Computed values

| Compound | Symmetry | Case | Theory | Remark | Result | measured |
|---|---|---|---|---|---|---|
| α-AgGaO2 | - | +1.6% uniaxial deformation along [0001] | HSE06 | - | volume 12.2 Å³ per atom | unstrained AgGaO2 (Pna21): volume = 13.59 Å³/atom (293 K, diffraction) |
| Mg2ZnHg4Te7 | R3m | - | HSE06 | - | formation energy -0.53 eV per atom | - |
| rhombohedral NaTl2Al3F12 | R-3m | - | r²SCAN | - | calculated least direct gap with spin-orbit coupling 5.86 eV | - |
| BaSrTi2O6(110) [perovskite (100)] covered by Cu2CdGeSe4(001) | - | - | r2SCAN+rVV10 | - | work of separation 0.86 J/m²; shortest distance across 1.92 Å; interface dipole -0.20 eV | - |
| monoclinic MnPt2Te6 | C2/m | - | r2SCAN+rVV10 | - | elastic constant (C46) 6.1 GPa | - |
| Ru2B3 | P63/mmc | (11-28) surface | r²SCAN | - | surface energy 3.06 J/m² | - |
| cubic K4BaU3O12 | Im-3m | - | r²SCAN | - | energy above hull 35 meV/atom; cohesive energy 5.79 eV/atom; density 5.80 g/cm³; formation energy with spin-orbit coupling -3.028 eV/atom | - |
| triclinic C16H20Br4CdN6O8 | P-1 | - | r2SCAN+rVV10 | - | calculated band gap 3.93 eV | - |
| rhombohedral InSe(0001) covered by CaCl2(100) | - | - | r2SCAN+rVV10 | - | work of separation 0.11 J/m²; shortest distance across 3.50 Å; interface dipole 0.12 eV | - |
| Y3Al5O12(100) covered by ThTe(100) | - | - | r2SCAN+rVV10 with HSE06 band edges | this method failed a lab check: a barrier's change between two metals on one substrate | electron barrier 1.09 eV; hole barrier 5.16 eV | - |
| orthorhombic Cs2Te5 | Cmcm | - | HSEsol | - | formation energy -0.63 eV per atom | - |
| tetragonal Rb2TlNpF8 | I-4m2 | - | r2SCAN+U | - | formation energy -3.16 eV per atom | - |
| Y-211 (BaY2CuO5) | - | - | r2SCAN+D4 | - | calculated band gap 1.61 eV | - |
| tetragonal YZrRu2 | P4/mmm | - | r²SCAN | - | field gradient Vzz (Ru) 0.59 ×10²¹ V/m²; field gradient's asymmetry (Ru) 0.00; quadrupole coupling size (Ru) 6.55 MHz; highest NQR line (Ru) 1.96 MHz | - |
| tetragonal BaMg2AuZn | I4mm | - | r²SCAN | - | nearest neighbours (Au–Zn) 2.76 Å; nearest neighbours (Mg–Au) 2.81 Å; nearest neighbours (Ba–Zn) 3.50 Å | - |
| tetragonal SmCuP2(101) | I4/mmm | half a plane of P termination above P and Cu | r²SCAN | - | tensile surface stress averaged over directions 0.4 N/m | - |
| Zr25Te48 | P-31m | - | r²SCAN | - | formation energy -1.07 eV per atom | - |
| rhombohedral RaThSb2 | R-3m | - | r2SCAN shifted to the HSE06 gap + SOC | - | calculated onset above band gap 0.39 eV; onset of direct absorption at 10 per μm 1.23 eV; direct absorption at 589 nm 33 per μm; efficiency of an ideal solar cell 0.5 μm thick by direct absorption 0.8 % | - |
| calcium ferrite-type CaAl2O4 | Pnma | at 4 GPa | LC-ωPBE | - | calculated band gap 12.65 eV | - |
| Zr2TiGeO8 | P2 | Al substituting for Ge, 1 in 4 | WC | - | net spin moment of the cell 1 μB; largest spin moment on one atom 0.410 μB | - |
| WMo2O8 | C2/m | - | HSE06 | - | sizes of the largest moments within atomic spheres (W) 0.53 μB | - |
| monoclinic La2CuAu | P21/m | - | r²SCAN | - | interband ε2 (0.5 eV) 85; interband ε2 (0.75 eV) 51; interband ε2 (1 eV) 38; interband ε2 (1.25 eV) 32; interband ε2 (1.5 eV) 21; interband ε2 (2 eV) 11 | - |
| rhombohedral Ba2CdB6O12 | R-3 | - | r²SCAN | - | shear modulus 26.4 GPa; Young's modulus 69.4 GPa; Poisson ratio 0.32; density 4.18 g/cm³; hydrostatic bulk modulus 54.7 GPa; universal anisotropy index 4.1 | - |
| hexagonal Ti3Ni3GeSi2 | P-62m | - | r²SCAN | - | states at the Fermi level per eV per atom of its element (Ti 3d) 0.95; states at the Fermi level per eV per atom of its element (Ni 3d) 0.61; states at the Fermi level per eV per atom of its element (Ge 4s) 0.019; states at the Fermi level per eV per atom of its element (Ge 4p) 0.28; states at the Fermi level per eV per atom of its element (Si 3p) 0.097 | - |